DFT results

r2SCAN shifted to the HSE06 gap predicts that B3 beryllium selenide has a RI (long-wavelength limit) of 2.36, an ε_inf of 5.56, a real part of the complex refractive index at 589 nm of 2.44, an Abbe number of 25, a direct absorption onset at α = 1 μm⁻¹ of 5.40 eV and a calculated absorption threshold measured from the band-gap energy of 1.91 eV. In experiments on it, the electronic permittivity is 6.1.